DFT results

1. Sc4AgNi2Zn (space group R-3m): SevenNet-0 (machine-learned potential) lowest zone-centre optic mode frequency (negative when imaginary) 41.01 cm^-1
2. cassiterite (tin dioxide), under biaxial strain of -0.75% in the (100) plane: GGA-PBEsol lowest zone-centre optic mode frequency (negative when imaginary) 99.24 cm^-1, lattice thermal conductivity (κxx + κyy + κzz)/3 at 300 K 38.64 W/(m·K), 300 K lattice thermal conductivity (LTC) transverse to the c axis 32.18 W/(m·K), c-axis component of the lattice thermal conductivity tensor at 300 K 51.56 W/(m·K), Tr(κL)/3 at 300 K with zero isotopic mass variance 40.75 W/(m·K) [observed: unstrained SnO2 (P42/mnm): thermal conductivity = 30.3 W/(m K) (ceramic, 311 K, 98% SnO2, bulk density 6.62 g/cm3), thermal conductivity = 98 W/(m K) (along c, 300 K); unstrained SnO2 (rutile, P42/mnm): thermal conductivity = 55 W/(m K) (in the basal plane)]
3. Nb3SeTe8 (space group C2/m): rVV10 lowest zone-centre optic mode frequency (negative when imaginary) -31.34 cm^-1
4. Cu2CdSiSSe3 (space group Cm), -1.6% [100] uniaxial strain: r²SCAN lowest zone-centre optic mode frequency (negative when imaginary) 49.27 cm^-1
5. Mo3Cr3Ge2 (space group R32): PET-OMat-S (machine-learned potential) lowest zone-centre optic mode frequency (negative when imaginary) 139.0 cm^-1
6. ordered Sc0.5Al0.5N (space group P4/nmm), pressure: 4.5 GPa: r²SCAN lowest zone-centre optic mode frequency (negative when imaginary) 142.9 cm^-1
7. Zr2SiAsTe2 (space group P-4m2), on the lattice of Zr2GeAsTe2: HSE06+D3(BJ) lowest zone-centre optic mode frequency (negative when imaginary) 106.5 cm^-1
8. Au3NbSe2Te2 (space group Cmm2): GGA-PBEsol lowest zone-centre optic mode frequency (negative when imaginary) 36.50 cm^-1
9. Zn4SeS3Br4 (space group P1): GGA-PBEsol lowest zone-centre optic mode frequency (negative when imaginary) 37.67 cm^-1, one-third of the trace of the high-frequency dielectric tensor 5.420, n_avg (long-wavelength limit, mean over directions) 2.328
10. YRh2NiB (space group P4/mmm): r²SCAN lowest zone-centre optic mode frequency (negative when imaginary) 92.75 cm^-1
11. Cu3BiS4 (space group P-43m): SOGGA lowest zone-centre optic mode frequency (negative when imaginary) 46.93 cm^-1
12. Nb3Ru (space group Fm-3m), at 15 GPa: CHGNet 0.3.0 (machine-learned potential) lowest zone-centre optic mode frequency (negative when imaginary) 91.10 cm^-1
13. Cs2NaInH6 (space group Fm-3m), pressure: 1.5 GPa: GGA-PBEsol lowest zone-centre optic mode frequency (negative when imaginary) 81.60 cm^-1, one-third of the trace of the high-frequency dielectric tensor 4.257, n_avg (long-wavelength limit, mean over directions) 2.063, ne − no 0.000
14. SrMg3Cu2 (space group P6/mmm): GGA-PBEsol lowest zone-centre optic mode frequency (negative when imaginary) 75.96 cm^-1
15. orthorhombic vanadium pentoxide (space group Pmmn): r²SCAN lowest zone-centre optic mode frequency (negative when imaginary) 66.19 cm^-1, one-third of the trace of the high-frequency dielectric tensor 5.007, n_avg (long-wavelength limit, mean over directions) 2.237 [observed: electronic permittivity = 4, refractive index = 2.42]
16. AlB2-type calcium disilicide, pressure: 10 GPa: MACE-MPA-0 (machine-learned potential) lowest zone-centre optic mode frequency (negative when imaginary) 65.43 cm^-1
17. TiCuGaAl (space group Pmmm), lattice fixed to that of HfCuGaAl: HSE lowest zone-centre optic mode frequency (negative when imaginary) 99.88 cm^-1
18. C3BrN (space group P21/m), pressure: 1 GPa: PBEsol+D3 lowest zone-centre optic mode frequency (negative when imaginary) 51.76 cm^-1
19. SrIn2PbCl6 (space group R3): GGA-PBEsol lowest zone-centre optic mode frequency (negative when imaginary) 43.99 cm^-1
20. ZrTiGe2 (space group P2/m): PET-OMat-S (machine-learned potential) lowest zone-centre optic mode frequency (negative when imaginary) 83.23 cm^-1
21. HgZn2CdSSe3 (space group Cm), +1.5% biaxial (001) strain at constant perpendicular cell length: GGA-PBEsol lowest zone-centre optic mode frequency (negative when imaginary) 29.11 cm^-1
22. Sr2RuHgO6 (space group C2/m): MACE-MPA-0 (machine-learned potential) lowest zone-centre optic mode frequency (negative when imaginary) 53.16 cm^-1
23. CaIrO3-type magnesium metagermanate, uniaxial ε_[010] = +2.25%, ε⊥ = 0: r²SCAN lowest zone-centre optic mode frequency (negative when imaginary) 104.2 cm^-1, one-third of the trace of the high-frequency dielectric tensor 3.667, n_avg (long-wavelength limit, mean over directions) 1.915 [observed: unstrained MgGeO3 (phase not stated): refractive index = 1.755 (at 589 nm, middle principal value)]
24. ZrMnPt (space group P4/nmm): PET-OMat-S (machine-learned potential) (remark: not the ground state) lowest zone-centre optic mode frequency (negative when imaginary) 67.98 cm^-1